Computed values

Pd2CuAl [Fm-3m] by r2SCAN => plasma frequency 7.36 eV, rms Fermi velocity 8.52 ×10⁵ m/s, resistivity times mean free path 8.03 ×10⁻¹⁶ Ω m²
SrIr4Sn6 [I-42m] by r2SCAN => resistivity times mean free path along worst axis 91.7 ×10⁻¹⁶ Ω m²
PbCdOCl2 [P21/c] by r2SCAN => nearest neighbours (Cd–O) 2.21 Å, nearest neighbours (Pb–O) 2.25 Å, nearest neighbours (Cd–Cl) 2.51 Å
YAlO3 [P3m1] by SCAN => calculated band gap 3.50 eV
Na3AgIn2 [Fd-3m] by r2SCAN => permittivity at 633 nm (ε1) -11, permittivity at 633 nm (ε2) 13
BaAl4S7 [Pmn21], S on Al's site, site 4b at 0.25 0.18 0.42, in the growth that favours it most by r²SCAN with HSE06 band edges (remark: further charges may be stable) => formation energy with Fermi level at valence band top (charge -3) 8.46 eV
LiIn2PSe2 [I-4m2] by r²SCAN+rVV10 => net moment 0.00 μB/atom
Sn2WO5 [P21/c] by r²SCAN with spin–orbit coupling => valence spin splitting 0.00 meV, valence spin splitting coefficient α 0.00 eV Å, conduction spin splitting 0.00 meV, conduction spin splitting coefficient α 0.00 eV Å
Al0.1875Ga0.8125As/In0.1875Al0.8125P on GaAs(001) by HSE06 with spin–orbit coupling => electron barrier from the first layer into the second -0.260 eV, hole barrier from the first layer into the second 0.765 eV, calculated first layer's gap 1.53 eV, calculated second layer's gap 2.04 eV
MnCo3 [R-3m] by WC => net moment 1.81 μB/atom; vs experiment: Co0.75Mn0.25 (alloy, Fm-3m): saturation moment per atom = 0.5 μB (magnetisation)
YNiSi2 [Cmcm] by r2SCAN => energy of formation -0.87 eV/atom
Hf3Sc3Ru4Ga2 [I4/mmm] by r²SCAN+SOC => volume 17.2 Å³/atom
ZrGeTe [P4/nmm], electrons in the conduction band by HSE06 with spin–orbit coupling => Seebeck coefficient at 600 K (doping 1e+21 per cm³) 3 μV/K
LaCu4P3 [P4/nmm] by r2SCAN => volume 15.4 Å³/atom; vs experiment: volume = 15.40 Å³/atom (90 K, diffraction)
CsKZnSiTe4 [I222] by r2SCAN => energy of formation -0.74 eV/atom
double perovskite Ba2InTaO6 by WC => calculated band gap 4.29 eV